Experimentally, Fe2MnSi (Fm-3m) has a volume of 10.92 Å³/atom (diffraction).
Task: estimate the PET-OMat-S (machine-learned potential) result for Fe<sub>2</sub>MnSi (P4/mmm).
Answer: volume per atom 11.5 Å^3/atom

Task: estimate the rVV10 result for Bi<sub>4</sub>S<sub>7</sub>Sn (P-3m1) (-1.2% uniaxial strain along [11-20]).
Answer: volume per atom 26.5 Å^3/atom